Simulation summary

Bi6NpO12 (#148) by r2SCAN meta-GGA -> volume 16.3 A^3/atom
GaAlS3 (#9) by r2SCAN meta-GGA -> volume 22.0 A^3/atom
K4Ce3InSe8 (#166) by r²SCAN+rVV10 -> volume 30.1 A^3/atom
GaAl3BAs5 (R3m), -1.5% biaxial strain in the (0001) plane by PET-MAD-S 1.6 (machine-learned potential) -> volume 20.6 A^3/atom
TiSe (#62) by optB86b-vdW -> volume 17.3 A^3/atom; vs expt.: volume = 17.56 Å³/atom (diffraction)
La2ScTiO6 (#14) by DFT (PBEsol) -> volume 12.6 A^3/atom
NiCu6 (#12), -1.5% uniaxial strain along [010] by MEAM (force field) -> volume 11.6 A^3/atom
YRhC2 (Amm2), +2% uniaxial strain along [010] by OFR2 -> volume 13.2 A^3/atom
BaIr2SnSb (#11) by r2SCAN meta-GGA -> volume 23.3 A^3/atom
TiMo2N (#129) by DFT (PBEsol) -> volume 12.5 A^3/atom
Li2BeSi4C8 (#44) by r2SCAN meta-GGA -> volume 14.9 A^3/atom
InGeTe (R-3m) by HSEsol -> volume 30.7 A^3/atom
LiIrSn2O6 (#146) by HSE06 hybrid DFT -> volume 11.2 A^3/atom
Ni12Ga6Si (R-3) by r2SCAN meta-GGA -> volume 11.4 A^3/atom
Rb2HgZr3O8 (#160) by r2SCAN meta-GGA -> volume 18.1 A^3/atom
RbCrReO6 (#5) by r²SCAN+U -> volume 15.6 A^3/atom
Pt3Cu2Au (#164) by r2SCAN meta-GGA -> volume 14.6 A^3/atom
alpha-TiPt, +2% biaxial strain in the (100) plane by DFT (PBEsol) -> volume 15.4 A^3/atom; vs expt.: unstrained TiPt (Pm-3m): volume = 16.26 Å³/atom (diffraction)
Y10O9(O2)6 (P-1) by r²SCAN+rVV10 -> volume 12.6 A^3/atom
C12H17PS3 (#4) by r²SCAN+rVV10 -> volume 10.1 A^3/atom
VNi6Ga (#123) by r2SCAN meta-GGA -> volume 10.9 A^3/atom
Ca2LaNbO6 (#14) by r2SCAN meta-GGA -> volume 13.9 A^3/atom
Ba12CaAg6 (Im-3) by r2SCAN meta-GGA -> volume 47.1 A^3/atom
Mg6AuZn5 (P2/m) by r2SCAN meta-GGA -> volume 17.3 A^3/atom
SrMnCoP2 (#119) by r2SCAN meta-GGA -> volume 16.5 A^3/atom
AgCdInSe3 (#8) by r²SCAN+rVV10 -> volume 27.9 A^3/atom
CuIn5 (Cmmm) by r2SCAN meta-GGA -> volume 23.3 A^3/atom
CaMg7Cd24Te32 (Fmm2) by HSEsol -> volume 34.0 A^3/atom
HfZr3O8 (#1) by r2SCAN meta-GGA -> volume 11.3 A^3/atom
Rb2ZnCl4 (#139) by HSE06 hybrid DFT -> volume 29.1 A^3/atom; vs expt.: Rb2ZnCl4 (Pnma): volume = 30.66 Å³/atom (diffraction)
BaHgICl (#129) by r2SCAN meta-GGA -> volume 38.5 A^3/atom
La2Rh2O7 (#227) by r2SCAN meta-GGA -> volume 13.0 A^3/atom